With hybrid DFT (HSE06), we obtain for trigonal PtNiSi (space group P3m1) (+1.2% uniaxial strain along [1-100]) a volume per atom of 13.3 Å³ per atom.

Calculations on monoclinic Ac5Os2O12 (space group C2/m) with DFT (r2SCAN) yield a volume per atom of 16.5 Å³ per atom.

With PET-MAD-S 1.6 (machine-learned potential), we obtain for cubic Ta6SnAu (space group Pm-3) a volume per atom of 18.0 Å³ per atom.

With DFT (r2SCAN), we obtain for tetragonal Rh2NiCu4 (space group I4/mmm) a volume per atom of 13.4 Å³ per atom.

With DFT (r2SCAN), we obtain for Ga3O4 (space group P63mc) a volume per atom of 11.6 Å³ per atom.

With SevenNet-0 (machine-learned potential), we obtain for trigonal CuPbF6 (space group P-31c) a volume per atom of 14.9 Å³ per atom.

Calculations on trigonal Sr2LaFe3O9 (space group P-3m1) with DFT-PBEsol yield a volume per atom of 10.9 Å³ per atom.

With DFT (r2SCAN), we obtain for Fe3Ni5 (space group R-3m) (at 5 GPa) a volume per atom of 10.8 Å³ per atom.

Calculations on trigonal Nb3Se4S2 (space group P3m1) with r2SCAN+rVV10 yield a volume per atom of 22.2 Å³ per atom.

With DFT (r2SCAN), we obtain for tetragonal Sc9GaAl2 (space group P4/mmm) a volume per atom of 21.6 Å³ per atom.

With rVV10, we obtain for triclinic SbI3Br2Cl6 (space group P-1) a volume per atom of 32.6 Å³ per atom.

With r2SCAN+rVV10, we obtain for triclinic C15H14N2OSe (space group P-1) a volume per atom of 9.7 Å³ per atom.

Calculations on trigonal SrBi2S6 (space group P-31m) (+2% uniaxial strain along [1-100]) with DFT (r2SCAN) yield a volume per atom of 28.2 Å³ per atom.

Calculations on Sr6YGa(BO3)6 (space group R-3) with DFT (r2SCAN) yield a volume per atom of 12.2 Å³ per atom.

With DFT (r2SCAN), we obtain for rhombohedral ZnTlAs3O6 (space group R3) a volume per atom of 17.6 Å³ per atom.

With r2SCAN+rVV10, we obtain for rhombohedral Zn3WO6 (space group R-3) a volume per atom of 10.9 Å³ per atom.

Calculations on orthorhombic Mn6CoPtNi4 (space group Amm2) with PET-OMat-S (machine-learned potential) yield a volume per atom of 12.8 Å³ per atom.

Calculations on CaYSi2Te6 (space group P312) with r2SCAN+rVV10 yield a volume per atom of 32.6 Å³ per atom.

With DFT-PBEsol, we obtain for trigonal Sb2AlNAs2 (space group P3m1) a volume per atom of 22.5 Å³ per atom.

With DFT (r2SCAN), we obtain for rhombohedral Nb3CrFe8 (space group R3m) a volume per atom of 13.4 Å³ per atom.

With DFT (r2SCAN), we obtain for Sr2LaRuO6 (space group R-3) a volume per atom of 14.8 Å³ per atom.

Calculations on orthorhombic Ca2NiCu (space group Amm2) with DFT (r2SCAN) yield a volume per atom of 22.5 Å³ per atom.

Calculations on Ca2BiI (space group P4/mmm) (P2/m order with 67% unlike pairs) with DFT-PBEsol yield a volume per atom of 32.9 Å³ per atom.

With DFT (r2SCAN), we obtain for triclinic La2Mo2O9 (lanthanum dimolybdate) (space group P1) a volume per atom of 14.3 Å³ per atom.

Calculations on W2Ni6MgZn3 (space group I4mm) with MS-B86bl yield a volume per atom of 12.4 Å³ per atom.

Calculations on orthorhombic ScPt6Zn5 (space group Cmmm) with DFT (r2SCAN) yield a volume per atom of 14.6 Å³ per atom.

With BEEF-vdW, we obtain for orthorhombic MoFeP (space group Pnma) a volume per atom of 12.2 Å³ per atom.

Calculations on trigonal NaSnSbTe3 (space group P3m1) with hybrid DFT (HSE06) yield a volume per atom of 31.9 Å³ per atom.

Calculations on cubic Cs2LiIr(CN)6 (space group Fm-3m) with DFT (r2SCAN) yield a volume per atom of 19.2 Å³ per atom. Experimentally, it has a volume of 19.25 Å³/atom (diffraction).

With DFT (r2SCAN), we obtain for hexagonal ZrFe3Si2 (space group P6/mmm) a volume per atom of 13.5 Å³ per atom.

Calculations on orthorhombic Cu4In3Sb (space group Cmmm) with DFT-PBEsol yield a volume per atom of 18.7 Å³ per atom.

Calculations on trigonal Th2N2Se (space group P-3m1) (-1% uniaxial strain along [1-100]) with PET-OMat-S (machine-learned potential) yield a volume per atom of 20.3 Å³ per atom.